Computed values

PBEsol run on rock-salt CsF (Fm-3m) finished: unit-cell parameter a = 5.957 Å, D_calc = 4.773 g/cm^3, average nearest-neighbor distance ⟨dNN⟩ = 2.979 Å, average bond length from Cs to its 6 closest atoms = 2.979 Å [experiment: a = 6.014 Å (NaCl structure, 298 K), density 4.627 g/cm³ (NaCl structure)]
r2SCAN run on BaSrZrGeO6 (F-43m) finished: unit-cell parameter a = 8.017 Å
r2SCAN run on cristobalite-type boron arsenate, under an applied pressure of 9 GPa finished: unit-cell parameter a = 4.194 Å, cell parameter along the c axis = 6.862 Å, D_calc = 4.120 g/cm^3, average nearest-neighbor distance ⟨dNN⟩ = 1.497 Å, shortest B–X distance (X in the first shell) = 1.459 Å, d_max from B to its first coordination shell = 1.459 Å [experiment: BAsO4 (I-4) at ambient pressure: density 3.64 g/cm³; BAsO4 (tetragonal, I-4) at ambient pressure: a = 4.467, c = 6.79 Å]
PBEsol run on alpha-gallium finished: unit-cell parameter a = 4.527 Å, b = 7.579 Å, cell parameter along the c axis = 4.451 Å, D_calc = 6.065 g/cm^3, average nearest-neighbor distance ⟨dNN⟩ = 2.480 Å [experiment: a = 4.52 Å (A11, 293 K, on the paper's own axes), density 5.904 g/cm³ (orthorhombic)]
PBEsol run on HfZr3O8 (Pmm2, #25) finished: unit-cell parameter a = 3.579 Å, b = 7.155 Å, cell parameter along the c axis = 5.165 Å, D_calc = 7.285 g/cm^3, average nearest-neighbor distance ⟨dNN⟩ = 2.070 Å
PBEsol run on Li5Sn2 (R-3m, #166) finished: unit-cell parameter a = 4.666 Å, cell parameter along the c axis = 19.56 Å, D_calc = 3.676 g/cm^3, average nearest-neighbor distance ⟨dNN⟩ = 2.755 Å [experiment: a = 4.74, c = 19.83 Å (single crystal, X-ray diffraction), density 3.5 g/cm³ (rhombohedral, directly measured density)]
PBE+D3(BJ) run on ZrSeTe (P-3m1, #164), As_Se, sublattice concentration 1/8 finished: unit-cell parameter a = 3.810 Å, cell parameter along the c axis = 12.56 Å, average distance from the dopant site to its 3 nearest neighbors = 2.638 Å, relative variation of the volume per atom = -0.609 %
PBEsol run on CoAg (P3m1, #156) finished: unit-cell parameter a = 2.681 Å, cell parameter along the c axis = 8.793 Å, D_calc = 10.12 g/cm^3, average nearest-neighbor distance ⟨dNN⟩ = 2.524 Å, shortest Ag–X distance (X in the first shell) = 2.681 Å, d_max from Ag to its first coordination shell = 2.931 Å
r2SCAN run on IrWO5 (Amm2, #38), (001)-plane biaxial strain: +1.6% finished: unit-cell parameter a = 3.841 Å, b = 3.993 Å, cell parameter along the c axis = 12.32 Å, D_calc = 8.015 g/cm^3, average nearest-neighbor distance ⟨dNN⟩ = 1.912 Å, shortest O–X distance (X in the first shell) = 1.785 Å
PBEsol run on HfZr3C4 (P4/mmm, #123) finished: unit-cell parameter a = 3.291 Å, cell parameter along the c axis = 9.305 Å, D_calc = 8.243 g/cm^3, average nearest-neighbor distance ⟨dNN⟩ = 2.316 Å
PBEsol run on B1 hafnium carbide finished: unit-cell parameter a = 4.607 Å, D_calc = 12.94 g/cm^3, average nearest-neighbor distance ⟨dNN⟩ = 2.304 Å, average bond length from Hf to its 6 closest atoms = 2.304 Å [experiment: a = 4.64 Å, density 12.3 g/cm³ (fcc)]
PBEsol run on scheelite-type barium molybdate (I41/a, #88), under an applied pressure of 6 GPa finished: unit-cell parameter a = 5.466 Å, D_calc = 5.453 g/cm^3, average nearest-neighbor distance ⟨dNN⟩ = 1.912 Å, shortest Mo–X distance (X in the first shell) = 1.769 Å, d_max from Mo to its first coordination shell = 1.769 Å, volume change = -7.650 % [experiment: BaMoO4 (scheelite, I41/a) at ambient pressure: density 4.975 g/cm³; BaMoO4 (tetragonal, I41/a) at ambient pressure: a = 5.581, c = 12.819 Å (ball-milled 30 min at 850 rpm, 27 nm crystallites, powder XRD)]
PBEsol run on Föppl-structure lithium peroxide, under an applied pressure of 1.5 GPa finished: unit-cell parameter a = 3.105 Å, cell parameter along the c axis = 7.518 Å, D_calc = 2.427 g/cm^3, average nearest-neighbor distance ⟨dNN⟩ = 1.780 Å, shortest Li–X distance (X in the first shell) = 1.949 Å, d_max from Li to its first coordination shell = 2.111 Å [experiment: LiO (P63/mmc) at ambient pressure: density 2.31 g/cm³; LiO (P63/mmc) at ambient pressure: a = 3.183, c = 7.726 Å (diffraction)]
PBEsol run on TiMo2 (I4/mmm, #139) finished: unit-cell parameter a = 3.112 Å, cell parameter along the c axis = 9.495 Å, D_calc = 8.661 g/cm^3, average nearest-neighbor distance ⟨dNN⟩ = 2.678 Å
PBEsol run on hexagonal La2O3 (P-3m1), at 2 GPa finished: unit-cell parameter a = 3.899 Å, cell parameter along the c axis = 5.981 Å, D_calc = 6.873 g/cm^3, average nearest-neighbor distance ⟨dNN⟩ = 2.411 Å, shortest La–X distance (X in the first shell) = 2.343 Å, d_max from La to its first coordination shell = 2.683 Å [experiment: La2O3 (P-3m1) at ambient pressure: density 6.51 g/cm³ (theoretical full density); La2O3 (hexagonal, P-3m1) at ambient pressure: a = 3.937, c = 6.13 Å]
PBEsol run on C54 TiSi2 (Fddd) finished: unit-cell parameter a = 4.758 Å, b = 8.177 Å, cell parameter along the c axis = 8.505 Å, D_calc = 4.177 g/cm^3, average nearest-neighbor distance ⟨dNN⟩ = 2.523 Å, shortest Ti–X distance (X in the first shell) = 2.537 Å [experiment: a = 4.8, b = 8.27, c = 8.55 Å (quoted from Rosenkranz and Frommeyer, on the paper's own axes), density 4.13 g/cm³ (orthorhombic, X-ray density)]
PBEsol run on ThCr2Si2-type BaZn2P2 finished: unit-cell parameter a = 3.965 Å, cell parameter along the c axis = 12.98 Å, D_calc = 5.369 g/cm^3, average nearest-neighbor distance ⟨dNN⟩ = 2.631 Å [experiment: a = 4.019, c = 13.228 Å (diffraction)]
PBEsol run on wurtzite silicon carbide, (0001)-plane biaxial strain: +2% finished: unit-cell parameter a = 3.137 Å, cell parameter along the c axis = 5.027 Å, D_calc = 3.108 g/cm^3, average nearest-neighbor distance ⟨dNN⟩ = 1.902 Å, shortest Si–X distance (X in the first shell) = 1.902 Å, d_max from Si to its first coordination shell = 1.912 Å [experiment: unstrained SiC (2H wurtzite, P63mc): density 3.2 g/cm³ (single crystal, X-ray density, X-ray diffraction); unstrained SiC (2H, P63mc): a = 3.08 Å (approximate value)]
r2SCAN run on delafossite copper gallium oxide (R-3m, #166) finished: unit-cell parameter a = 2.974 Å, cell parameter along the c axis = 17.20 Å, D_calc = 6.252 g/cm^3, average nearest-neighbor distance ⟨dNN⟩ = 1.890 Å, average bond length from Ga to its 6 closest atoms = 1.992 Å [experiment: a = 2.98, c = 17.1 Å (delafossite), density 6.034 g/cm³ (X-ray)]
PBEsol run on TiSiC2 (R3m, #160), (0001)-plane biaxial strain: +1% finished: unit-cell parameter a = 3.205 Å, cell parameter along the c axis = 15.92 Å, D_calc = 3.517 g/cm^3, average nearest-neighbor distance ⟨dNN⟩ = 1.936 Å, shortest C–X distance (X in the first shell) = 1.903 Å, d_max from C to its first coordination shell = 2.066 Å
PBEsol run on Mg3ZnO4 (I4/mmm) finished: unit-cell parameter a = 4.226 Å, cell parameter along the c axis = 8.466 Å, D_calc = 4.444 g/cm^3, average nearest-neighbor distance ⟨dNN⟩ = 2.101 Å, shortest O–X distance (X in the first shell) = 2.082 Å, d_max from O to its first coordination shell = 2.151 Å
PBEsol run on chromium (Im-3m, #229) finished: unit-cell parameter a = 2.812 Å, D_calc = 7.765 g/cm^3, average nearest-neighbor distance ⟨dNN⟩ = 2.435 Å, average bond length from Cr to its 8 closest atoms = 2.435 Å [experiment: a = 2.885 Å (α, cI2, 298 K), density 7.19 g/cm³ (wrought metal)]
PBEsol run on YBi2O4Cl (P4/mmm, #123) finished: unit-cell parameter a = 3.849 Å, cell parameter along the c axis = 8.827 Å, D_calc = 7.698 g/cm^3, average nearest-neighbor distance ⟨dNN⟩ = 2.383 Å [experiment: a = 3.849, c = 8.885 Å (diffraction)]
PBEsol run on Heusler LiIrGa2 finished: unit-cell parameter a = 6.012 Å, D_calc = 10.35 g/cm^3, average nearest-neighbor distance ⟨dNN⟩ = 2.603 Å [experiment: a = 6.032 Å (295 K, powder X-ray diffraction)]